formula & symmetry & theory & remark & result & expt. \\
\hline
Ba$_5$Ge$_2$Te$_2$ & Cmce & HSE06 & - & computed smallest valence-to-conduction band separation at the same k-point 0.81 eV; bandgap calculated with spin–orbit coupling (SOC) 0.79 eV; computed smallest same-k valence-to-conduction gap with SOC 0.82 eV & - \\
Rb$_2$PuHCl$_6$ & P-1 & HSE06 & - & computed smallest valence-to-conduction band separation at the same k-point 3.70 eV & - \\
LuWO$_4$ & P2/c & HSE06 & - & computed smallest valence-to-conduction band separation at the same k-point 1.65 eV & - \\
AgCoPdO$_4$ & Imma & HSE06 & - & computed smallest valence-to-conduction band separation at the same k-point 1.75 eV; bandgap calculated with spin–orbit coupling (SOC) 1.44 eV & - \\
TlPdPaSe$_3$ & Cmcm & HSE06 & - & computed smallest valence-to-conduction band separation at the same k-point 1.52 eV; bandgap calculated with spin–orbit coupling (SOC) 1.10 eV; computed smallest same-k valence-to-conduction gap with SOC 1.34 eV & - \\
LaAgTiO$_4$ & P4/nmm & HSE06 & - & computed smallest valence-to-conduction band separation at the same k-point 3.16 eV; mass per unit volume 6.38 g/cc; energy above the convex hull of competing phases 78 meV per atom & - \\
SrCa2ZnF8 & P2/m & r2SCAN & - & computed smallest valence-to-conduction band separation at the same k-point 6.24 eV & - \\
K3Bi2(PO4)3 & C2/c & r2SCAN & - & computed smallest valence-to-conduction band separation at the same k-point 4.51 eV; bandgap calculated with spin–orbit coupling (SOC) 3.70 eV & - \\
TiBrCl & Pmn2$_1$ & HSE06 & - & computed smallest valence-to-conduction band separation at the same k-point 2.72 eV & - \\
Ba$_3$Sr$_2$Ti$_5$O$_{15}$ & C2/m & r2SCAN+D3 & - & computed smallest valence-to-conduction band separation at the same k-point 2.34 eV & Ba0.6Sr0.4TiO3 (alloy, Pm-3m): smallest direct gap = 3.55 eV (film, optical transmission) \\
La$_6$Ti$_2$O$_5$S$_8$ & P2$_1$/m & HSE06 & - & computed smallest valence-to-conduction band separation at the same k-point 2.46 eV; bandgap calculated with spin–orbit coupling (SOC) 2.44 eV & - \\
CeErTe$_3$ & Cmcm & HSE06 & 4f levels left out & computed smallest valence-to-conduction band separation at the same k-point 1.11 eV & - \\